* CaTi2F10 (C2), (100) surface, ending in 2 F over CaTi2F6, from the bulk band edges: r2SCAN CBM depth below vacuum 5.51 eV
* RuCu₃Si₃ (No. 2): r2SCAN enthalpy of formation -0.19 eV per atom
* BaAu₃As₃ (No. 223): r2SCAN+rVV10 average Bader charge of Ba 1.50 e, average Bader charge of Au -0.49 e, average Bader charge of As -0.02 e
* CoAu₂F₈ (No. 12): r2SCAN+U+rVV10 volume per atom 12.8 Å3/atom
* Ti₃CoPd₂Ge₃ (No. 38), biaxial ε_∥ = +0.5%, (001) plane: LDA calculated bandgap energy 0.00 eV
* nickel(II) phosphate (No. 14): HSE06 calculated direct gap E_g^dir 4.71 eV
* Ti2Ir3Al (Cmmm): r2SCAN L* 74, CIELAB a* (+ red, − green) 0.00, CIELAB b* -3, metric chroma C*_ab 3
* TiVRu (No. 63): r2SCAN density of states at the Fermi level 0.41 per eV per atom
* Ag₂ZnSiTe₄ (No. 82), temperature: 300: r2SCAN+rVV10 κ_L along the highest-κ direction at 300 K (r2SCAN, BTE) 1.06 W/m·K, direction-averaged phonon thermal conductivity of the isotopically pure crystal at 300 K from the Boltzmann transport equation with r2SCAN 1.05 W/m·K, four-phonon contribution to the total scattering rate of heat-carrying phonons at 300 K (BTE, r2SCAN) 25.8 %, Λ_50 at 300 K (phonon BTE, r2SCAN) 40.1 nm, BTE-calculated LTC along the a axis at 300 K using r2SCAN 1.06 W/m·K, κ_lat,b (300 K, BTE, r2SCAN) 1.06 W/m·K
* Ba₂AuZrS₅ (No. 36): r2SCAN+rVV10 (remark: metallic, and in good metals electrons carry most of the heat) Pugh's ductility index (B/G) 2.20, P-wave velocity V_P 3.86 km/s, sound velocity v_T (shear mode) 2.05 km/s, average elastic wave velocity v_m 2.29 km/s, θ_D 234 K, glass limit of κ_lat 0.52 W/m·K
* La₂Pd₃CuGe₄ (No. 115): r2SCAN optical absorption per unit volume of a small spherical particle in water between 400 and 700 nm 23 μm²/μm³, optical absorption per unit volume of a small spherical particle in water between 700 and 1350 nm 7.0 μm²/μm³
* P4/nmm ZrSiS(001) on R3m GeTe(11-20): r2SCAN+rVV10 minimum distance across the interface d_min 3.09 Å, interfacial dipole energy 0.122 eV
* NaScS₂ (No. 166), at a temperature of 300 K: r2SCAN frequency below which phonons contribute 50% of κ_L in 100 nm grains 121 cm^-1, frequency below which phonons contribute 90% of κ_L in 100 nm grains 267 cm^-1
* phosphorus oxybromide (No. 62): r2SCAN+rVV10 shifted to the HSE06 gap refractive index n_a at 589 nm 1.80, refractive index along the b axis at 589 nm 1.93, refractive index for 589 nm light polarised parallel to the c-axis 1.91
* CaAg(SeO₃)₂ (No. 15): r2SCAN elastic stiffness C46 10.1 GPa
* Cu2Al2SeS3 (C2), electrons: HSE06 with spin–orbit coupling thermoelectric power at 300 K and a carrier density of 1e+18 cm⁻³ -322 μV/K, thermoelectric power at 300 K and a carrier density of 1e+19 cm⁻³ -147 μV/K, thermoelectric power at 300 K and a carrier density of 1e+20 cm⁻³ -70 μV/K
* rhombohedral sulfur (No. 148), under biaxial strain of -2.25% in the (112̄0) plane, other dimensions fixed: DD-r2SCANH calculated bandgap energy 3.85 eV [measured: unstrained S (Fddd): band gap 2.5 eV]
* Hf3B4 (Immm), (101) surface, ending in half a plane of B over Hf: r2SCAN work function φ 3.95 eV
* RuIn₂ (No. 70), at 3 GPa: PET-MAD-S 1.6 (machine-learned potential) wavenumber of the lowest-lying optical phonon at the Brillouin zone centre (negative if imaginary) 58.98 cm^-1
* TiPd₂Zn (No. 139): r2SCAN density of states at the Fermi level 0.32 per eV per atom
* YbTe (Fm-3m): r2SCANh volume per atom 31.8 Å3/atom [measured: volume 32.31 Å³/atom (diffraction)]
* TlAlMo2O8 (P-3m1), holes: r2SCAN with spin–orbit coupling thermoelectric power at 600 K and a carrier density of 1e+18 cm⁻³ 814 μV/K, thermoelectric power at 600 K and a carrier density of 1e+19 cm⁻³ 616 μV/K, thermoelectric power at 600 K and a carrier density of 1e+20 cm⁻³ 418 μV/K, thermoelectric power at 600 K and a carrier density of 1e+21 cm⁻³ 227 μV/K
* Sr₂SnS₄ (No. 40), point defect V_{S}, Wyck. 4b, frac. coords. 0.25 0.07 0.81: r2SCAN+rVV10 with HSE06 band edges (remark: further charges may be stable) zero-phonon line (ZPL) for electron capture at q = +2 2.23 eV, relaxation energy for electron capture in charge state +2 1.05 eV, average phonon energy ⟨ħω⟩ for electron trapping at a defect of charge +2 19 meV, classical NMP barrier (e⁻ capture, initial charge state +2) 0.33 eV, emission maximum assuming radiative electron capture by a center of charge +2 1.18 eV, spectral width of the emission at T = 300 K (e⁻ capture, initial q = +2) 0.56 eV
* Hf₃Rh₅ (No. 55): r2SCAN ω_p 3.01 eV, RMS Fermi velocity 3.72 ×10⁵ m/s, ρλ 23.0 ×10⁻¹⁶ Ω m², ħω_p,min 2.74 eV, maximum plasma energy ħω_p 3.14 eV, figure of merit ρλ along the optimal transport axis 20.7 ×10⁻¹⁶ Ω m²
* LaMnAl₁₁ (No. 12): r2SCAN highest spin moment in any atom-centred sphere 2.76 μ_B
* Sc2AlO (P63/mmc), partner: Mg(0001): r2SCAN r2SCAN work of adhesion to Mg(0001) 1.46 J/m2
* Zr₄AlC₂Se (No. 187): r2SCAN number of 4d electrons per zirconium atom in filled states 2.9, occupied Zr 4d band centre relative to E_F -2.79 eV, number of 3p electrons per aluminum atom in filled states 2.2, occupied Al 3p band centre relative to E_F -1.81 eV, number of 2p electrons per carbon atom in filled states 3.3, occupied C 2p band centre relative to E_F -3.25 eV
* Mg₆Cd₃In (No. 11): r2SCAN G 17 GPa, Young's modulus (Y) 44 GPa
* Y6Pt2C (C2/m), (401) surface: r2SCAN surface energy σ 1.13 J/m2
* SrAg₈In₃ (No. 160): r2SCAN ω_p 4.79 eV, RMS Fermi velocity 6.08 ×10⁵ m/s, ρλ 14.8 ×10⁻¹⁶ Ω m², ħω_p,min 4.29 eV, maximum plasma energy ħω_p 5.02 eV, figure of merit ρλ along the optimal transport axis 13.5 ×10⁻¹⁶ Ω m²
* Ag2HgSnTe2S2 (C2), Hg vacancy, in the growth that favours it most: r2SCAN+rVV10 with HSE06 band edges E_f(q = 0, E_F = E_VBM) 0.96 eV, E_f(q = -1, E_F = E_VBM) 1.70 eV, E_f(q = -2, E_F = E_VBM) 2.01 eV
* Cs₂PtTeO₆ (No. 164): r2SCAN mass-specific isochoric heat capacity at 298 K 0.284 J g⁻¹ K⁻¹